crystal	space group	system	measured	functional	remark	result
AuCu3-type ScIn3	Pm-3m	-	-	DFT (PBEsol)	doubtful	DOS within ~0.2 eV of EF 0.521 states/eV per atom; average Fermi velocity 5.760 10⁵ m/s
C15 HfFe2	Fd-3m	transition: Curie	-	PBE force theorem	-	Weiss constant θ from force-theorem Jij 1359 K; energy width of the spin-wave dispersion within the force-theorem approach 547 meV; magnon stiffness calculated with the force theorem 652 meV Å²
1T-iron diiodide	-	-	density 5.3 g/cm³ (hexagonal, 298 K), cohesive energy 2.47 eV per atom (heats of formation)	r²SCAN+rVV10	-	calculated density 5.44 g/cm^3; cohesive energy per atom 2.92 eV/atom
BaSn2SeI4	I4/mcm	-	-	r²SCAN+rVV10	-	net magnetic moment μ 0.00 Bohr magnetons per atom
RhH	Fm-3m	-	-	DFT (r2SCAN)	-	net magnetic moment μ 0.40 Bohr magnetons per atom
Ga2Al3Sb5	R3m	(11-20)-oriented surface, 8.8 Å film	-	DFT (PBE)	-	E_vac − E_VBM 4.72 eV
ScCu	Pm-3m	on the lattice of ScAu	-	DFT (LDA)	-	bulk modulus K 56 GPa
B2NP	P-4m2	+1% uniaxial strain along [001], other dimensions held	-	GFN1-xTB (tight binding)	-	strain-induced change in total energy 1.254 meV atom⁻¹; uniaxial stress (tension positive) 4.509 GPa
CsF3 (caesium trifluoride)	R-3m	-	-	DD-RSH-CAM with spin-orbit coupling	-	computed DD-RSH-CAM Eg(min. direct) − Eg(fundamental) 0.05 eV
CaGeTe2	Fd-3m	-	-	r²SCAN+rVV10	-	net magnetic moment μ 0.00 Bohr magnetons per atom
half-Heusler ScAuSn	F-43m	at 0.5 GPa	ScAuSn (F-43m) at ambient pressure: thermal conductivity 11 W/(m K) (polycrystal, 295 K, less the electrons' part, flash diffusivity with Dulong-Petit heat capacity)	DFT (PBEsol)	-	softest optical mode frequency at q = 0 (negative if unstable) 154.5 cm^-1; isotropic average of the lattice thermal conductivity tensor at room temperature 11.59 W m⁻¹ K⁻¹; average lattice thermal conductivity of the isotopically pure crystal at room temperature 11.71 W m⁻¹ K⁻¹
HfOs3	Pm-3m	-	-	DFT (r2SCAN)	-	net magnetic moment μ 0.00 Bohr magnetons per atom